{"compound": "CaCr4O8", "space_group": "R-3m", "method": "r²SCAN+U", "partial DOS of Ca 3d states at E_F per eV and Ca atom": 0.014, "partial DOS of Cr 3d states at E_F per eV and Cr atom": 0.61, "partial DOS of O 2p states at E_F per eV and O atom": 0.19}
{"compound": "ZnBeGe2N4", "space_group": "I-4", "system": "Mn substitutional on Zn (Mn_Zn), chemical potential limit: equilibrium with host decomposition phases", "method": "r²SCAN with HSE06 band edges", "E_f(q = -1, E_F = E_VBM) [eV]": 4.87}
{"compound": "La6MoO12", "space_group": "R-3", "method": "r2SCAN meta-GGA", "volume per atom [Å³ per atom]": 16.0}
{"compound": "NaSrVF6 (sodium strontium vanadium fluoride)", "space_group": "P312", "method": "r²SCAN+U", "energy separation between the spin-up and spin-down valence band maxima [eV]": 3.53, "energy separation between the spin-up and spin-down conduction band minima [eV]": 1.24}
{"compound": "RbCuZrSe3", "space_group": "P21/m", "method": "r²SCAN + spin-orbit coupling", "band gap E_g including spin-orbit coupling (r2SCAN) [eV]": 0.43, "measured": "RbCuZrSe3 (Cmcm): band gap 0.95 eV (diffuse reflectance)"}
{"compound": "intermetallic La2Rh2Al", "space_group": "C2/c", "method": "r2SCAN meta-GGA", "La 5d electron count per atom (filled states)": 2.1, "DOS-weighted average of E − E_F over occupied La 5d states [eV]": -2.31, "La 4f electron count per atom (filled states)": 0.2, "DOS-weighted average of E − E_F over occupied La 4f states [eV]": -1.89, "Rh 4d electron count per atom (filled states)": 8.4, "DOS-weighted average of E − E_F over occupied Rh 4d states [eV]": -2.48}
{"compound": "intermetallic YRh3", "space_group": "R-3m", "system": "(01-12)-oriented surface", "method": "r2SCAN meta-GGA", "WF [eV]": 4.07}
{"compound": "Na3Mn2PaTe6 (sodium manganese protactinium telluride)", "space_group": "C2/m", "method": "r²SCAN+rVV10", "mean energy of the filled tellurium 5s states measured from the valence band edge [eV]": -10.53, "Te 5p electron count per atom (filled states)": 4.8, "mean energy of the filled tellurium 5p states measured from the valence band edge [eV]": -2.12}